We ran r2SCAN+rVV10 shifted to the HSE06 gap on BaSeS in Cccm, No. 66 and found that its maximum theoretical PV efficiency for a 0.5-micrometer-thick absorber (direct absorption only) is 15.7 %.
We ran r2SCAN meta-GGA on Sr3Mo2N6 in Imm2 and found that its hole Fröhlich coupling constant is 2.42, its hole-polaron binding energy E_b is 148 meV and its polaron-renormalised hole mass is 3.8 m_e.
When Hf4RuRh3 in P4/mmm is calculated with r2SCAN meta-GGA, the C_abs/V of a small sphere in water (400–700 nm) is 17 μm²/μm³ and the C_abs/V of a small sphere in water (700–1350 nm) is 7.7 μm²/μm³.
We ran r2SCAN meta-GGA on La₂ZnTi₂O₈ in P4̄m2, No. 115 (for T = 600 K) and found that its frequency ω at which the normalized cumulative κ_L reaches 50% is 65 cm-1 and its frequency ω at which the normalized cumulative κ_L reaches 90% is 347 cm-1.
When Pb₃Sn₂Se₂Te₃ in R3m, No. 160 is calculated with rSCAN, the calculated minimum vertical band gap is 0.484 eV.
When Mg₂B₂₅ in P4̄n2, No. 118 is calculated with r2SCAN meta-GGA, the distance between nearest boron atoms is 1.68 Å and the first-neighbor distance r(Mg–B) is 2.13 Å.
When Nd₂NiO₄ in Cmce, No. 64 is calculated with r2SCAN+U, the volume is 13 A^3/atom. When it is measured, the volume is 13.04 Å³/atom (diffraction).
When Ta7Ir6B8 in P6/m is calculated with r2SCAN meta-GGA, the G is 145 GPa, the Young modulus is 379 GPa, the lateral contraction ratio ν is 0.30, the density is 16.7 g cm⁻³, the bulk modulus is 321 GPa and the A_U is 1.5.
When Ti12In3Sn in Pmmm is calculated with r2SCAN meta-GGA, the main component V_zz of the EFG tensor at Sn is -0.16 ×10²¹ V/m² and the EFG asymmetry (Sn) is 0.83.
We ran HSE06+SOC on hole carriers in CaTe₂O₅ in P2₁/c, No. 14 and found that its 300 K Seebeck coefficient when doped to 1e+18 carriers per cubic centimeter is 667 μV/K, its 300 K Seebeck coefficient when doped to 1e+19 carriers per cubic centimeter is 469 μV/K and its 300 K Seebeck coefficient when doped to 1e+20 carriers per cubic centimeter is 273 μV/K.
We ran rVV10 on ordered AgGaS₀.₅Te₁.₅ in P3m1, No. 156 and found that its lowest optical-branch frequency at the BZ center (negative for an imaginary mode) is -43.81 cm-1.
When zinc at the aluminum position (Zn_Al) in CoNi₃Al₄ in Cmmm, No. 65 (dopant: Zn, 6.25%) is calculated with r2SCAN meta-GGA, the density of states within about 0.4 eV of the Fermi energy is 0.370 states/eV per atom, the spin polarization near E_F is -8.61 % and the maximum local spin moment is 1.085 Bohr magnetons.
We ran r2SCAN meta-GGA on CaCuIn₆ in P4/mmm, No. 123 and found that its C_abs/V of a small sphere in water (400–700 nm) is 9.7 μm²/μm³ and its C_abs/V of a small sphere in water (700–1350 nm) is 3.3 μm²/μm³.
We ran r2SCAN meta-GGA on MgSiAsP in I2₁2₁2₁, No. 24 (for T = 600 K) and found that its median mean free path (MFP) of heat-conducting phonons is 86 nm, its median velocity of the phonons responsible for heat conduction is 3.2 km s⁻¹ and its median relaxation time of heat-carrying phonons is 22 ps.
We ran r2SCAN meta-GGA on lithium pyroarsenate in P1̄, No. 2 (for T = 600 K) and found that its cubic anharmonicity of the forces at classical thermal amplitudes as a percentage of the harmonic term is 24, its percentage share of four-phonon interactions in the scattering of heat-conducting phonons is 24 and its wave-like tunneling share of κ_L in percent is 23.
When Mg₄IrPdIn₂ in P6̄m2, No. 187 is calculated with r2SCAN meta-GGA, the stiffness matrix element C33 is 120.5 GPa, the stiffness matrix element C44 is 23.09 GPa, the Hill-averaged Poisson ratio is 0.344, the longitudinal acoustic velocity (polycrystalline average) is 4.304 km s⁻¹, the v_t (polycrystal) is 2.099 km s⁻¹ and the Debye temperature from elastic wave velocities is 260.7 K.